## monoclinic YLuW2N6 in C2/c
RS-DDH results
theoretical band gap: 3.24 eV

## PbCl2-type ThS2, free holes
r2SCAN + SOC results
Seebeck coefficient at 300 K (doping 1e+18 per cm³): 445 μV/K
Seebeck coefficient at 300 K (doping 1e+19 per cm³): 258 μV/K
Seebeck coefficient at 300 K (doping 1e+20 per cm³): 132 μV/K
Seebeck coefficient at 300 K (doping 1e+21 per cm³): 66 μV/K

## orthorhombic RbLiCe2Se4 in Cmcm
r2SCAN+rVV10 results
quadrupole coupling size (Li): 0.058 MHz
highest NQR line (Li): 0.029 MHz

## orthorhombic Ba2Lu2O5 in Ima2, free holes
HSE06 + SOC results
highest power factor over relaxation time (300 K): 6.5 ×10¹⁰ W/(m K² s)
highest power factor over relaxation time (600 K): 17 ×10¹⁰ W/(m K² s)
highest power factor over relaxation time (900 K): 27 ×10¹⁰ W/(m K² s)

## orthorhombic Zn7P10 in Fdd2
r2SCAN + SOC results
undoped conductivity over relaxation time (a, 900 K): 0.00021 ×10¹⁸ per Ω m s
undoped conductivity over relaxation time (c, 900 K): 0.00041 ×10¹⁸ per Ω m s

## orthorhombic NbPd2 in Immm, (010) surface, 11.7 Å film
BLYP results
density of states within about 0.2 eV of the Fermi level: 0.862 states/eV per atom

## O in Al at 900 K
r2SCAN meta-GGA results
free energy of segregation to grain boundaries: -0.316 eV
segregation energy at the deepest site: -0.207 eV
volume added per dissolved atom: 9.61 Å³

## monoclinic H2TeNF5 in P2_1
G0W0+BSE results
binding energy of the lowest direct exciton: 2.730 eV
energy of the lowest bright exciton: 4.054 eV
refractive index at 589 nm with excitons: 1.501

## Al3.467Y0.533C3 in R-3m, random alloy
r2SCAN meta-GGA results
remark: The cell didn't keep the structure that is given, since its atoms moved up to 1.5 Å from their sites, so its values are those of a distorted form
mixing energy: 68.3 meV/atom
interaction parameter: 1.034 eV per shared site
density: 3.32 g/cm³
volume above Vegard's law: 1.6 %

## Dy3CuSiS7 in P63
r2SCAN meta-GGA results
mean electron mass: 0.81 m_e

## Ti7NbN8 in Fm-3m
phonons alone in r2SCAN, at 300 K results
mean free path of electrons at 300 K in r2SCAN, with any correction for spin-orbit coupling: 2.7 nm
phonon-limited resistivity at 300 K: 25.85 μΩ cm

## monoclinic YTa6C3S6 in C2/m
r2SCAN meta-GGA results
volume: 16.8 Å³/atom

## alpha-IrSn4
r2SCAN meta-GGA results
lattice constant a: 6.852 Å
lattice constant c: 8.612 Å
density: 9.490 g/cm³
mean distance to the nearest neighbour: 2.764 Å
measured: a = 6.791, c = 8.575 Å (single crystal, single-crystal X-ray diffraction)

## orthorhombic Zn3As2O6 in Pbam
r2SCAN meta-GGA results
highest polar longitudinal frequency: 782 cm-1

## MgHf2In in Fm-3m
PET-OMAD-S (machine-learned potential) results
elastic constant C11: 87.76 GPa
elastic constant C12: 95.16 GPa
elastic constant C44: 79.29 GPa

## tetragonal CaY2Bi2 in P4/mbm
r2SCAN+rVV10 results
plasma frequency: 1.42 eV
rms Fermi velocity: 2.89 ×10⁵ m/s
resistivity times mean free path: 75.9 ×10⁻¹⁶ Ω m²
lowest plasma frequency: 1.29 eV
highest plasma frequency: 1.48 eV
resistivity times mean free path along best axis: 72.2 ×10⁻¹⁶ Ω m²

## ZnSb2F8 in C2/m
r2SCAN+rVV10 results
volume: 14.1 Å³/atom

## Ag2CaCl4 in C2/m
r2SCAN meta-GGA results
mean distance from the Cl site to its first shell of neighbours: 2.687 Å

## monoclinic NiTeO4 in P2/m
r2SCAN+U+rVV10 results
electron mass within layers: 0.46 m_e
electron density of states mass: 0.49 m_e
effective density of conduction states at 300 K: 8.6e+18 per cm³
distance to the next conduction band of its spin: 1.20 eV
hole mass: 3.1 m_e
hole mass within layers: 2.1 m_e

## tetragonal LaW2Si2C in P4/mmm
r2SCAN meta-GGA results
volume: 16.4 Å³/atom

## MoTeS on Mo0.5W0.5Te2
r2SCAN+rVV10 with HSE06 band edges results
electron barrier from the lower sheet into the upper: -0.961 eV

## monoclinic AgBi3Te5 in C2/m
r2SCAN+rVV10 results
nearest neighbours (Ag–Te): 2.81 Å
nearest neighbours (Bi–Te): 2.94 Å

## tetragonal Y2Ni4Ge3P in P4mm
r2SCAN meta-GGA results
states at the Fermi level: 0.53 per eV per atom

## rhombohedral TlLuTe2 in R-3m
r2SCAN+rVV10 with HSE06 band edges results
p type limit above valence band: -1.39 eV
n type limit below conduction band: 0.51 eV

## tetragonal Y2Pd9Zn in P4/mmm
r2SCAN meta-GGA results
states at the Fermi level per eV per atom of its element (Y 4d): 0.44
states at the Fermi level per eV per atom of its element (Pd 4d): 0.73
states at the Fermi level per eV per atom of its element (Zn 3d): 0.014

## orthorhombic CaPd2In4 in Pnma
r2SCAN meta-GGA results
plasma frequency: 4.31 eV
rms Fermi velocity: 6.19 ×10⁵ m/s
resistivity times mean free path: 17.5 ×10⁻¹⁶ Ω m²
lowest plasma frequency: 2.94 eV
highest plasma frequency: 5.79 eV
resistivity times mean free path along best axis: 10.4 ×10⁻¹⁶ Ω m²

## Rh3Sn2Ge in P-62m, (10-10) surface
r2SCAN meta-GGA results
surface energy: 1.50 J/m2

## orthorhombic SiGe in Pnnm, on the lattice of SiSn
r2SCAN meta-GGA results
bulk modulus: 20 GPa

## monoclinic CdSnO3 in P2_1/m
r2SCAN+D3(BJ) results
lowest optical phonon at the zone centre (negative if imaginary): 55.04 cm⁻¹
mean electronic relative permittivity: 3.983
long-wavelength refractive index (mean over directions): 1.996

## 6H-perovskite Ba3ZnOs2O9
HSE06 hybrid DFT results
theoretical band gap: 2.40 eV

## tetragonal CoGaAsO in P4/nmm
r2SCAN meta-GGA results
mean Bader basin volume (Co): 12.2 Å³
mean Bader basin volume (Ga): 14.4 Å³
mean Bader basin volume (As): 23.4 Å³
mean Bader basin volume (O): 12.5 Å³

## hexagonal Sc2In in P6_3/mmc, neutral vacancy on the scandium sublattice, site 2c at 1/3 2/3 0.25, Sc-rich
r2SCAN meta-GGA results
unrelaxed formation energy: 1.72 eV
change of net moment: -3.3 μB